* Bi₃InSe₆ (space group #36): r²SCAN and r²SCAN+rVV10 highest LO frequency of the IR-active modes 235 1/cm
* Ag₂WO₄ (space group #34): r²SCANh computed band gap 3.00 eV [observed: optical gap = 3.22 eV (at an unstated temperature, on a commercial sample)]
* Rh₂MoO₆ (space group #136): r²SCAN with spin–orbit coupling (remark: The undoped crystal's own electrons and holes change the coefficient by 10 μV/K or more up to 10²¹ per cm³ at 300 K, up to 10²¹ at 600 K and up to 10²¹ at 900 K, and the second set's often at heavier doping and lower temperature too. Those values, of which some even have their sign reversed, hang on the overlap, and on giving electrons and holes the same relaxation time. r2SCAN can close a real gap. HSE06 gives these bands a gap of 0.63 eV) intrinsic Seebeck coefficient at room temperature with DOS scattering -63 μV/K, intrinsic Seebeck coefficient at 600 K with DOS scattering -58 μV/K, intrinsic Seebeck coefficient at 900 K with DOS scattering -77 μV/K
* CsRbCaBr₄ (space group #107): r²SCAN+rVV10 distance between the nearest calcium and bromine atoms 2.80 Å, distance between the nearest rubidium and bromine atoms 3.42 Å, distance between the nearest cesium and bromine atoms 3.46 Å
* RbYGeS₄ (space group #11): r²SCAN+rVV10 (remark: elastically unstable) crystal density 3.46 g/cm³
* Ga–Sn–As–Se glass (17 at.% Ga, 5 at.% Sn, 7 at.% As and 71 at.% Se): r²SCAN with HSE06's shift (remark: a learned potential made the glass) real part of the refractive index at 1550 nm 2.795
* GaVO₄(301) slab (space group #82): r2SCAN (remark: may be polar) surface energy per unit area 0.82 J/m²
* SrMg₂CrN₄ (space group #31): r²SCAN with spin–orbit coupling Seebeck coefficient at zero doping and T = 900 K 195 μV/K
* I4/mmm Ba₂PbO₄(001) grown on Fm3̄m SnF₃(100): r²SCAN+rVV10 W_sep 1.63 J/m², shortest film–substrate distance 1.99 Å, interface dipole Δ -3.30 eV
* Au₇Sn₂Ge₂ (space group #12): r2SCAN optical reflectivity R at 450 nm 69 %, optical reflectivity R at 550 nm 75 %, optical reflectivity R at 633 nm 75 %, optical reflectivity R at 650 nm 75 %
* Ca₄N₂Se (space group #63): PBEsol reciprocal of the direction-averaged inverse hole effective mass 1.015 m_0
* Cs3NpF7 (space group Cm): r2SCAN enthalpy of formation -3.50 eV atom⁻¹
* TiNb₅C₅ (space group #12): linear response in PBEsol electron-phonon mass enhancement parameter λ 0.40
* BiTa₂O₆F (space group #74): r2SCAN pressure coefficient of the band gap dE_g/dP 21.1 meV/GPa, computed ∂E_g/∂(ln V) -3.03 eV, computed change in the smallest direct energy gap per unit volumetric strain -2.82 eV, modulus of hydrostatic compression 144 GPa
* AlN, point defect V_N, growth conditions giving the lowest defect formation energy: r²SCAN with HSE06 band edges formation energy at the VBM for charge state -3 19.68 eV
* YRh₂Si₄ (space group #62): r2SCAN volume-normalized absorption cross section of a small nanosphere in water (400–700 nm) 10 μm²/μm³, volume-normalized absorption cross section of a small nanosphere in water (700–1350 nm) 6.0 μm²/μm³
* Cs₄Rb₂SbP (space group #187): PBEsol wavenumber of the lowest-lying optical phonon at the Brillouin zone centre (negative if imaginary) 30.58 1/cm
* HfTa(AsO₄)₃ (space group #161): r2SCAN position of the strongest infrared absorption band 772 1/cm, intensity of the strongest infrared line 4307 km/mol, total integrated IR intensity 19404 km/mol, highest LO frequency of the IR-active modes 1058 1/cm
* Ag2BiSbS4 (space group Imma): r2SCAN size of the Sb NMR quadrupolar coupling C_Q 16.5 MHz, max. NQR freq. (Sb) 4.87 MHz
* 2D heterostructure PtTeS/ZrS₂: r²SCAN+rVV10 with HSE06 band edges (remark: this method failed a lab check: barrier for holes) valence-band edge of ZrS₂ above that of PtTeS -0.494 eV
* Ba9La2Ti12O36 (space group P3m1): r2SCAN ε_∞ 5.45, min. optical phonon freq. (Γ point) 65 1/cm, ω_max(Γ) with LO–TO splitting 801 1/cm, mean polar phonon frequency 105 1/cm
* NiTi2S4 (space group C2/m), (100) surface, ending in half a plane of Ni over 2 S: r2SCAN surface energy per unit area 0.53 J/m²
* Ni₂Cu₃ (space group #12): HSE06 computed band gap 0.00 eV
* C2/c Y₂GeO₅(201̄) grown on Imma Ca₃GeO(100): r²SCAN+rVV10 with HSE06 band edges valence-band edge of Y₂GeO₅ above that of Ca₃GeO -4.69 eV, conduction-band edge of Y₂GeO₅ above that of Ca₃GeO 0.56 eV